## AgTaCl6 (#148)
hybrid DFT (HSE06) results
computed band-gap energy: 3.07 eV

## ordered Mg0.5Zn0.5Te (#122), (110) slab, film thickness 11.1 Å
hybrid DFT (HSE06) results
computed band-gap energy: 2.94 eV

## W2Ru5Ni (#38)
HSEsol results
computed band-gap energy: 0.00 eV

## Hf2Ge (#140), +1.6% (110) biaxial strain, out-of-plane dimension fixed
HISS+SOC results
computed band-gap energy: 0.00 eV
expt.: unstrained Hf2Ge (I4/mcm): band gap = 0 eV (metallic, no gap)

## K3Pm2DySe6 (C2/m)
hybrid DFT (HSE06) results
remark: 4f levels left out
computed band-gap energy: 2.65 eV

## Ti10GaSb6 (P-31m)
DFT (r2SCAN) results
computed band-gap energy: 0.00 eV

## Cs3USe4 (#13)
r2SCAN+rVV10 results
computed band-gap energy: 1.18 eV

## ordered Rb1.5Na0.5AgH3 (#164)
hybrid DFT (HSE06) results
computed band-gap energy: 2.84 eV

## Li7SbO6 (R3)
PBE0 results
computed band-gap energy: 6.41 eV

## InGaAl3Sb5 (R3m), R3m order with 29% unlike pairs
hybrid DFT (HSE06) results
computed band-gap energy: 0.91 eV

## RaN (#12)
hybrid DFT (HSE06) results
computed band-gap energy: 0.86 eV

## Hf6CrSnPb (P-6)
DFT (r2SCAN) results
computed band-gap energy: 0.00 eV

## ordered PbS0.5Se0.5 (#12), (001) plane strained biaxially by -3%
TASK results
computed band-gap energy: 0.70 eV
expt.: unstrained PbS0.5Se0.5 (alloy, Fm-3m): band gap = 0.33 eV (300 K)

## CrVO4-type InPO4
DFT (r2SCAN) results
computed band-gap energy: 3.52 eV
expt.: band gap = 4.5 eV (orthorhombic)

## Li4ZnTeO6 (Fdd2)
hybrid DFT (HSE06) results
computed band-gap energy: 4.95 eV

## LuZn2 (P6/mmm)
DFT (r2SCAN) results
computed band-gap energy: 0.00 eV

## CdInGaSe2Te2 (#5), at 3 GPa
HISS results
computed band-gap energy: 2.20 eV

## GdIrSi3 (#107)
hybrid DFT (HSE06) results
computed band-gap energy: 0.00 eV

## Ba2CuIrO6 (#87)
hybrid DFT (HSE06) results
computed band-gap energy: 1.84 eV

## MgZn2Te3 (Imm2)
hybrid DFT (HSE06) results
computed band-gap energy: 2.56 eV

## C4H6N6Se3 (C2/c)
r2SCAN+rVV10 results
computed band-gap energy: 1.35 eV

## ordered In0.8Al0.2P0.6Sb0.4 (#44)
SG4 results
remark: doubtful: the gap is so narrow that the bands may be crossed or inverted
computed band-gap energy: 0.02 eV

## tetragonal perovskite BaPbO3
hybrid DFT (HSE06) results
computed band-gap energy: 0.34 eV

## CuMg2WO6 (P1)
DFT (r2SCAN) results
computed band-gap energy: 0.90 eV

## Ba4CeMn3O12 (#166)
hybrid DFT (HSE06) results
computed band-gap energy: 3.74 eV

## Ba2YFeO6 (#225)
hybrid DFT (HSE06) results
computed band-gap energy: 1.99 eV

## GaSe (#216)
M06-SX results
computed band-gap energy: 0.00 eV
expt.: GaSe (β): band gap = 2.1 eV (single crystal)

## In2Pb (#225)
DFT (LDA) results
computed band-gap energy: 0.00 eV

## AlBAsSb (#25), ε_[001] = +1.5%, uniaxial
rSCAN results
computed band-gap energy: 0.00 eV

## RbAuS (Cmcm)
DFT (r2SCAN) results
computed band-gap energy: 2.32 eV

## CuMoO4 (#63), under uniaxial strain of +2.4% in the [100] direction, other dimensions fixed
GW (G₀W₀@HSE06) results
computed band-gap energy: 5.06 eV

## SrSi2 (#129)
OFR2 results
computed band-gap energy: 0.00 eV
expt.: SrSi2 (SrSi2 type, P4332): band gap = 0.04 eV (thermal gap from carrier density at 180-300 K, Hall carrier density)